DFT results

D022 MoNi3 by r2SCAN → E_hull 28 meV atom⁻¹, E_coh 4.92 eV per atom, DOS at E_F 0.75 per eV per atom, bare Sommerfeld coefficient 7.12 mJ/(mol K²), calculated density 9.77 g cm⁻³
Ag2InTe3 (Cc) by r²SCAN, harmonic → upper edge divided by lower edge of the lowest-frequency gap in the r2SCAN phonon spectrum (set to 1 without a gap) 1.06, zero-point energy E_ZP from r2SCAN phonons 18.2 meV atom⁻¹, lattice vibrational entropy (r2SCAN, T = 298 K) 289.8 J/(mol K)
CaCu4In (F-43m) by PET-OMAD-S (machine-learned potential) → wavenumber of the lowest-lying optical phonon at the Brillouin zone centre (negative if imaginary) 102.8 cm-1, mean coefficient of linear thermal expansion at T = 300 K 18.65 ppm/K, macroscopic Grüneisen parameter at 300 K 1.971, isobaric heat capacity at 300 K 147.90 J/(mol K), entropy at 298.15 K 218.46 J/(mol K)
Gd3NbO7 (P-1) by r2SCAN → Cv (T = 50 K) 43 J/(mol K), Cv (T = 100 K) 102 J/(mol K), Cv (T = 200 K) 182 J/(mol K), Cv (T = 298 K) 221 J/(mol K), Cv (T = 600 K) 258 J/(mol K), Cv (T = 1000 K) 268 J/(mol K)
Ni3Rh13 (Amm2) by PBEsol+DMFT at 600 K with a fixed double counting → magnetic-ion PDOS normalized to the total DOS at the poorer DMFT gap edge (0 when the gap is absent or determined by a wide band) 0.00 %, electronic heat capacity coefficient by DMFT 82.6 mJ/(mol K²)
ScNiIr2 (P4/mmm) by r2SCAN → E_hull 72 meV atom⁻¹, E_coh 6.30 eV per atom, DOS at E_F 0.76 per eV per atom, bare Sommerfeld coefficient 7.20 mJ/(mol K²), calculated density 14.26 g cm⁻³, E_form (SOC) -0.564 eV per atom
RhCo (I4_1/amd), (110) surface, 10.2 Å thick by PBEsol+DMFT → electronic specific heat coefficient 30.92 mJ/(mol K²)
In3Ga2Sn3 (Immm) by r2SCAN → E_hull 131 meV atom⁻¹, E_coh 2.70 eV per atom, DOS at E_F 0.47 per eV per atom, bare Sommerfeld coefficient 8.96 mJ/(mol K²), calculated density 7.07 g cm⁻³, E_form (SOC) 0.134 eV per atom
KCuSe (P63/mmc) by r2SCAN → Cv (T = 50 K) 30.9 J/(mol K), Cv (T = 100 K) 56.4 J/(mol K), Cv (T = 200 K) 69.3 J/(mol K), Cv (T = 298 K) 72.3 J/(mol K), Cv (T = 600 K) 74.1 J/(mol K), Cv (T = 1000 K) 74.7 J/(mol K)
ScTiPt2 (Pmma) by r2SCAN → E_hull 56 meV atom⁻¹, E_coh 6.13 eV per atom, DOS at E_F 0.58 per eV per atom, bare Sommerfeld coefficient 5.44 mJ/(mol K²), calculated density 12.12 g cm⁻³, E_form (SOC) -1.102 eV per atom
dreyerite (BVO) (BiVO4) by r2SCAN → mean coefficient of linear thermal expansion at T = 300 K 8.364 ppm/K, basal-plane linear expansion coefficient α_⊥ at 300 K 5.775 ppm/K, linear thermal expansion coefficient parallel to the c axis at 300 K 13.54 ppm/K, macroscopic Grüneisen parameter at 300 K 1.375, isobaric heat capacity at 300 K 116.70 J/(mol K), entropy at 298.15 K 143.10 J/(mol K) [experimental value: BiVO4 (monoclinic, C2/c): linear thermal expansion coefficient 4.664 10⁻⁶/K (ceramic, 298 to 508 K, dilatometry)]
La2MnO2Se2 (Cmc2_1) by r2SCAN → vibrational entropy S_vib at T = 50 K 27.3 J/(mol K), vibrational entropy S_vib at T = 100 K 81.2 J/(mol K), vibrational entropy S_vib at T = 200 K 166.6 J/(mol K), vibrational entropy S_vib at T = 298 K 226.8 J/(mol K), vibrational entropy S_vib at T = 600 K 342.3 J/(mol K), vibrational entropy S_vib at T = 1000 K 429.8 J/(mol K)
Sc3Ru (Pnma) by r2SCAN → E_hull 12 meV atom⁻¹, E_coh 4.97 eV per atom, DOS at E_F 0.68 per eV per atom, bare Sommerfeld coefficient 6.44 mJ/(mol K²), calculated density 4.62 g cm⁻³
LaRh2As2 (P4/nmm) by r2SCAN → E_hull 0.0 meV atom⁻¹, E_coh 5.18 eV per atom, DOS at E_F 0.52 per eV per atom, bare Sommerfeld coefficient 6.15 mJ/(mol K²), calculated density 8.81 g cm⁻³
PtPd2Al (P4/mmm) by PBEsol+DMFT → electronic specific heat coefficient 6.176 mJ/(mol K²)
melt-quenched amorphous Se46Si28Sb14Ge12 by r²SCAN+rVV10 (remark: a learned potential made the glass) → vibrational entropy S_vib at 300 K 4.26 k_B per atom, zero-point vibrational energy (ZPVE) 36.1 meV atom⁻¹